Computed values

crystal	space group	theory	compression modulus [GPa]	experimental value
W4Ni3	P6/mmm	EAM (force field)	210	-
K3VMo3O13·2H2O	C2/m	DFT (r2SCAN)	31	-
buetschliite (K2Ca(CO3)2)	-	rVV10	56	bulk modulus = 46.9 GPa (single crystal, 295 K, single-crystal and powder synchrotron XRD in a diamond anvil cell)
TaZr3C2N2	P-6m2	PET-OMat-S (machine-learned potential)	239	-
Ga2Ti5N3	R-3m	DFT (r2SCAN)	185	-
C9H11FN2O3	P-1	r2SCAN+rVV10	15	-
LaNiSn2	Cmcm	DFT (r2SCAN)	83	-
Mg2NiO4	Cmmm	r2SCAN+U	140	-
Ba3Rh(BO3)3	R-3	DFT (r2SCAN)	96	-
L12 TaRh3	-	DFT (PBEsol)	295	-
CaAg2Sn3	P6/mmm	DFT (PBEsol)	57	-
La5Ir2B6	R-3m	DFT (r2SCAN)	87	-
Zn3Ga4N6	P63mc	DFT (r2SCAN)	175	-
GdMoO4F	P21/c	DFT (r2SCAN)	86	-
Mg3Ni2Sn	Fd-3m	DFT (r2SCAN)	85	-
Na4In4As3P	P1	DFT (r2SCAN)	32	-